Simulation summary

According to PBEsol+DMFT, Nb4CuSn [I422] has a Sommerfeld coefficient γ of 11.982 mJ/(mol K²).
According to PBEsol+DMFT, Co4Si [I4/m] (under uniaxial strain of -1.5% in the [001] direction) has a Sommerfeld coefficient γ of 35.430 mJ/(mol K²).
At the PBEsol+DMFT level, TiSnO [P3m1] (on the lattice of HfSnO) shows a Sommerfeld coefficient γ of 7.869 mJ/(mol K²).
According to PBEsol+DMFT, Ti3AlN4 [Pm-3m] has a Sommerfeld coefficient γ of 8.688 mJ/(mol K²).
According to PBEsol+DMFT, the Nb2CrMn(110) surface [Fm-3m] (6.5 Å thick film) has a Sommerfeld coefficient γ of 40.12 mJ/(mol K²).
When unstrained TiN (Fm-3m) is measured, the Sommerfeld coefficient is 2.5 mJ/(mol K²) (low-temperature specific heat). At the PBEsol+DMFT level, TiN [P-6m2] (on the lattice of MoN) shows a Sommerfeld coefficient γ of 8.962 mJ/(mol K²).
At the PBEsol+DMFT level, Ta5Co [P2/m] shows a Sommerfeld coefficient γ of 19.980 mJ/(mol K²).
According to PBEsol+DMFT, Zr2RuPt3Si4 [P-4m2] (under 15 GPa pressure) has a Sommerfeld coefficient γ of 7.66 mJ/(mol K²).
At the PBEsol+DMFT level, LaY3Fe4C4 [I4mm] shows a Sommerfeld coefficient γ of 30.37 mJ/(mol K²).
According to PBEsol+DMFT, CaCo2Si2 [I4/mmm] has a Sommerfeld coefficient γ of 5.525 mJ/(mol K²).
According to PBEsol+DMFT, Co2PtAl3 [P4/mmm] has a Sommerfeld coefficient γ of 5.730 mJ/(mol K²).
At the PBEsol+DMFT level, TiNi2Al2 [R3m] shows a Sommerfeld coefficient γ of 10.370 mJ/(mol K²).
In the lab, RuO2 (P42/mnm) shows a Sommerfeld coefficient of 5.13 mJ/(mol K²) (from 1.1 to 10 K, from the heat capacity, on a single crystal). According to PBEsol+DMFT, rutile-type ruthenium dioxide (RuO2) has a Sommerfeld coefficient γ of 13.977 mJ/(mol K²).
According to PBEsol+DMFT, Ti2Ir [I4/mcm] (on the lattice of Zr2Ir) has a Sommerfeld coefficient γ of 11.892 mJ/(mol K²).
According to PBEsol+DMFT, Pd4PtSe [C2/m] has a Sommerfeld coefficient γ of 10.752 mJ/(mol K²).
According to PBEsol+DMFT, mu-Mo6Co7 (under uniaxial strain of +0.8% in the [0001] direction) has a Sommerfeld coefficient γ of 66.44 mJ/(mol K²).